DFT results

compound	space group	system	observed	theory	result
CsNaRu2O6	P-31m	-	-	r2SCAN+rVV10	magnetic moment per atom 0.00 Bohr magnetons per atom
K₂Mg₃SiP₄	C222	-	-	derived from G0W0 from HSE06	E_g(G0W0) − E_g(HSE06) 0.65 eV
Hg₂Cd	P6/mmm	-	-	r2SCAN meta-GGA	mass density 11.11 g/cm3; decomposition energy (negative if stable) 18 meV/atom; atomisation energy per atom 0.65 eV atom⁻¹; N(E_F) 0.31 per eV per atom
Cs2Hg3Se4	Ibam	-	-	an optimally tuned hybrid (PBE-based)	tuned short-range Fock exchange fraction α 28.4 %; WF spread Ω for the orbital used to tune the hybrid 4.57 Å²
hcp Ca	P6₃/mmc	-	Ca (α, Fm-3m): density 1.55 g/cm³ (300 K)	r2SCAN meta-GGA	mass density 1.53 g/cm3
SrLaBr₅	Cc	-	-	r2SCAN meta-GGA	electronic part of the relative permittivity at the r²SCAN level 3.75
CaCuSi	P6₃/mmc	-	-	r2SCAN, from the optical spectrum	Drude plasma energy ħω_p 5.17 eV
NaCaBO₃	P6̄2m	-	-	r2SCAN meta-GGA	computed band-gap energy 3.88 eV
orthorhombic ZnSiN₂	Pna2₁	-	-	r2SCAN meta-GGA	hole effective mass in the heaviest direction 4.42 m_0; splitting between the top two valence bands at the VBM 0.00 eV; minimum energy separation to the next conduction band for states near the CBM 2.01 eV; minimum splitting between the top two valence bands near the VBM 0.00 eV; splitting between the spin-up and spin-down conduction band minima 0.00 eV; depth of the highest opposite-spin valence state below the valence band maximum 0.00 eV
In₃AsS₃	Amm2	-	-	r2SCAN meta-GGA	electron effective mass 0.15 m_0
WCu	P4/mmm	(001) in-plane biaxial strain of -1%	-	PET-OMAD-S (machine-learned potential)	strain energy 2.937 meV/atom; ⟨σ_∥⟩ (tension positive) -3.464 GPa
K₂Ni₃O₂(AsO₄)₂	R3̄m	-	-	r2SCAN+U	mass density 3.53 g/cm3; decomposition energy (negative if stable) 51 meV/atom; N(E_F) 0.16 per eV per atom
NaMgAlF₆	Imma	-	-	r2SCAN meta-GGA	magnetic moment per atom 0.00 Bohr magnetons per atom
Na₃AgBr₄	Pm3̄m	-	-	DFT (PBEsol)	average high-frequency dielectric constant 3.803; orientationally averaged refractive index in the long-wavelength limit 1.950; double refraction (n_e − n_o) 0.000
TiReTc	P3m1	-	-	r2SCAN meta-GGA	ΔH_f -0.42 eV atom⁻¹
HgIBr	Cmc21	-	HgIBr (alloy, Cmc21): band gap 2.7 eV (approximate absorption edge from UV-vis diffuse reflectance)	HSE06 hybrid DFT	computed min. direct gap 2.98 eV